Crystal & Space group & Case & Method & Average linear thermal expansion coefficient at 300 K [×10⁻⁶ K⁻¹] & Macroscopic Grüneisen parameter at 300 K & Heat capacity C$_{p}$ at 300 K [J/(mol K)] & Entropy (298.15 K) [J/(mol K)] & observed \\
\hline
Co3OsAl4 & Im-3m & - & PET-OMAD-S (machine-learned potential) & 8.628 & 1.671 & 175.68 & 181.52 & - \\
B2 PdIn & - & - & PET-OMAD-S (machine-learned potential) & 17.92 & 2.883 & 50.90 & 87.00 & - \\
rock-salt LiCl & Fm-3m & - & DFT-LDA & 36.09 & 1.804 & 48.04 & 54.70 & linear thermal expansion coefficient = 44.7 10⁻⁶/K (NaCl structure, 288 K, X-ray), Grüneisen parameter = 1.809 (rock salt, 295 K, from measured expansion, bulk modulus and Cp, ultrasonic pulse), heat capacity = 48.1 J/(mol K) (300 K), standard entropy = 59.3 J/(mol K) (298.15 K, evaluated compilation) \\
rock salt AgBr & - & under 8 GPa & DFT (PBEsol) & 12.56 & 1.761 & 49.66 & 92.50 & AgBr (Fm-3m) at ambient pressure: Grüneisen parameter = 2.1 (from thermal expansion, compressibility and heat capacity), heat capacity = 52.38 J/(mol K) (298 K); AgBr (NaCl type, Fm-3m) at ambient pressure: linear thermal expansion coefficient = 35 10⁻⁶/K; AgBr (cubic, Fm-3m) at ambient pressure: standard entropy = 107 J/(mol K) (298 K) \\